Formula  Space group  System  experimental value  Theory  Remark  Result
HfZr2Ge2  P4/mbm  -  -  r²SCAN  -  energy above hull 0.0 meV/atom; cohesive energy 5.96 eV/atom; states at Fermi level 0.72 per eV per atom; unenhanced Sommerfeld coefficient 8.55 mJ/(mol K²); density 8.73 g/cm³; formation energy with spin-orbit coupling -0.863 eV/atom
Cu3Zn2  C2/m  -  -  r²SCAN  -  energy above hull 8 meV/atom; cohesive energy 3.01 eV/atom; states at Fermi level 0.25 per eV per atom; unenhanced Sommerfeld coefficient 2.95 mJ/(mol K²); density 8.72 g/cm³
ScTiAu4  P4/mmm  -  -  r²SCAN  -  energy above hull 6 meV/atom; cohesive energy 4.41 eV/atom; states at Fermi level 0.34 per eV per atom; unenhanced Sommerfeld coefficient 4.86 mJ/(mol K²); density 13.89 g/cm³; formation energy with spin-orbit coupling -0.702 eV/atom
LaTi2Sn  Cmcm  -  -  r²SCAN  -  energy above hull 59 meV/atom; cohesive energy 4.57 eV/atom; states at Fermi level 0.50 per eV per atom; unenhanced Sommerfeld coefficient 4.68 mJ/(mol K²); density 5.96 g/cm³; formation energy with spin-orbit coupling -0.436 eV/atom
Ca2ZnGe3  Pmm2  -  -  r²SCAN  -  energy above hull 64 meV/atom; cohesive energy 3.41 eV/atom; states at Fermi level 0.28 per eV per atom; unenhanced Sommerfeld coefficient 3.96 mJ/(mol K²); density 4.53 g/cm³
anti-K2NiF4-type Ca4P2O  -  -  -  GGA-PBEsol  -  entropy at 298.15 K 208.18 J/(mol K)
Hf6MnGa2  P-62m  -  -  r²SCAN  -  energy above hull 51 meV/atom; cohesive energy 5.52 eV/atom; states at Fermi level 0.77 per eV per atom; unenhanced Sommerfeld coefficient 16.29 mJ/(mol K²); density 11.98 g/cm³; formation energy with spin-orbit coupling -0.295 eV/atom
amorphous HfBaOx (Hf:Ba = 80:20)  -  -  -  r2SCAN+rVV10  a learned potential made the glass  vibrational entropy at 300 K 2.68 k_B per atom; zero-point energy 63.1 meV/atom
HfZrN2O  I4mm  -  -  GGA-PBEsol  -  lowest optical phonon at the zone centre (negative if imaginary) 166.7 cm⁻¹; mean linear thermal expansion coefficient at 300 K 0.496 10⁻⁶/K; mean Grüneisen parameter at 300 K 0.134; heat capacity at constant pressure at 300 K 93.30 J/(mol K); entropy at 298.15 K 99.55 J/(mol K)
VMo2Cr3  Cmmm  -  -  r²SCAN  -  energy above hull 153 meV/atom; cohesive energy 4.31 eV/atom; states at Fermi level 0.39 per eV per atom; unenhanced Sommerfeld coefficient 5.52 mJ/(mol K²); density 8.26 g/cm³
Zn5Ga2Al2  Imma  -  -  r²SCAN  -  energy above hull 111 meV/atom; cohesive energy 2.14 eV/atom; states at Fermi level 0.31 per eV per atom; unenhanced Sommerfeld coefficient 6.57 mJ/(mol K²); density 5.92 g/cm³
Co4AgRu5  P4/mmm  uniaxial strain ∥ [100]: -2%  -  PBEsol+DMFT  -  electronic heat capacity coefficient γ 54.05 mJ/(mol K²)
Ce5Mg41  I4/m  -  -  r²SCAN  -  energy above hull 0.0 meV/atom; cohesive energy 2.01 eV/atom; states at Fermi level 0.39 per eV per atom; unenhanced Sommerfeld coefficient 42.3 mJ/(mol K²); density 2.50 g/cm³
Li3FeN2  Ibam  -  heat capacity = 124.1 J/(mol K) (powder, 300 K, measured heat capacity)  r²SCAN  -  isochoric heat capacity (50 K) 5.4 J/(mol K); isochoric heat capacity (100 K) 27.0 J/(mol K); isochoric heat capacity (200 K) 78.0 J/(mol K); isochoric heat capacity (298 K) 107.4 J/(mol K); isochoric heat capacity (600 K) 136.8 J/(mol K); isochoric heat capacity (1000 K) 145.2 J/(mol K)
LaRh  Pnma  -  -  r²SCAN  -  energy above hull 62 meV/atom; cohesive energy 5.44 eV/atom; states at Fermi level 0.34 per eV per atom; unenhanced Sommerfeld coefficient 1.60 mJ/(mol K²); density 8.49 g/cm³
TaV3C4  Pm-3m  -  -  PBEsol+DMFT  -  electronic heat capacity coefficient γ 12.128 mJ/(mol K²)
MnAu6In  C2/m  -  -  r²SCAN  -  energy above hull 16 meV/atom; cohesive energy 3.45 eV/atom; states at Fermi level 0.32 per eV per atom; unenhanced Sommerfeld coefficient 5.92 mJ/(mol K²); density 15.85 g/cm³; formation energy with spin-orbit coupling -0.183 eV/atom
CaZrAl4  F-43m  -  -  r²SCAN  -  energy above hull 94 meV/atom; cohesive energy 4.08 eV/atom; states at Fermi level 0.68 per eV per atom; unenhanced Sommerfeld coefficient 9.54 mJ/(mol K²); density 3.47 g/cm³
Mg3CoPd12  P4/mmm  -  -  r²SCAN  -  energy above hull 22 meV/atom; cohesive energy 4.03 eV/atom; states at Fermi level 0.94 per eV per atom; unenhanced Sommerfeld coefficient 35.7 mJ/(mol K²); density 9.78 g/cm³
CrFe6Al5  Cmmm  -  -  r²SCAN  -  energy above hull 126 meV/atom; cohesive energy 4.23 eV/atom; states at Fermi level 0.54 per eV per atom; unenhanced Sommerfeld coefficient 15.2 mJ/(mol K²); density 5.80 g/cm³
PrAsS  Pnma  -  -  r²SCAN  -  energy above hull 0.0 meV/atom; states at Fermi level 0.004 per eV per atom; unenhanced Sommerfeld coefficient 0.024 mJ/(mol K²); density 5.89 g/cm³
HgIn3F3  P21/m  -  -  r2SCAN+rVV10  -  energy above hull 87 meV/atom; cohesive energy 3.16 eV/atom; states at Fermi level 0.27 per eV per atom; unenhanced Sommerfeld coefficient 4.55 mJ/(mol K²); density 6.87 g/cm³; formation energy with spin-orbit coupling -1.544 eV/atom
Cr3WTi2C6  C2/m  uniaxial strain ∥ [010]: -4.5%  -  PBEsol+DMFT  -  electronic heat capacity coefficient γ 36.13 mJ/(mol K²)
YMn3Ga9  C2/m  uniaxial strain ∥ [001]: -1.5%  -  PBEsol+DMFT  -  electronic heat capacity coefficient γ 62.27 mJ/(mol K²)